Calculated properties

Ag3MnCl8 in C2/m / r2SCAN+U+rVV10 / total magnetic moment per atom: 0.0 μB per atom
CrH3 in R-3c / DFT-r2SCAN / total magnetic moment per atom: 0.0 μB per atom
CuRhO3 in Cmmm / r2SCAN+U / total magnetic moment per atom: 0.0 μB per atom
monoclinic K₃Yb(PO₄)₂ in C2/m / DFT-r2SCAN / total magnetic moment per atom: 0.1 μB per atom; vs measured: K3Yb(PO4)2 (P21/m): saturation moment per atom = 0.1304 μB (powder, in a saturating field, 1.8 K, saturation of M(H) at 5-7 T)
orthorhombic Zr₈Co₃Au in C222 / DFT-r2SCAN / total magnetic moment per atom: 0.1 μB per atom
rhombohedral Hf₂Mn₃Co in R3̄m / GAM / total magnetic moment per atom: 1.0 μB per atom
Mn4CN in P4122 / r2SCAN+rVV10 / total magnetic moment per atom: 0.0 μB per atom
orthorhombic LiB₆C in Immm / DFT-r2SCAN / total magnetic moment per atom: 0.0 μB per atom
orthorhombic BiOF in Pbcm / DFT-r2SCAN / total magnetic moment per atom: 0.0 μB per atom
monoclinic IrHCl₆ in C2/m / r2SCAN+rVV10 / total magnetic moment per atom: 0.0 μB per atom
Na3Cr2MoO6 in C2/m / r2SCAN+U / total magnetic moment per atom: 0.2 μB per atom
orthorhombic BaCuTe₂O₇ in Ama2 / DFT-r2SCAN / total magnetic moment per atom: 0.0 μB per atom
MoFeCoPb in F-43m, on the lattice of CrFeCoPb / DFT-PBEsol / total magnetic moment per atom: 0.7 μB per atom
trigonal Eu₃Ir₂H₁₂ in P3̄m1 / DFT-r2SCAN / total magnetic moment per atom: 1.2 μB per atom
monoclinic KSbP₂S₆ in P2₁ / r2SCAN+rVV10 / total magnetic moment per atom: 0.0 μB per atom
Ba2PdO2F2 in I4/mmm / DFT-r2SCAN / total magnetic moment per atom: 0.0 μB per atom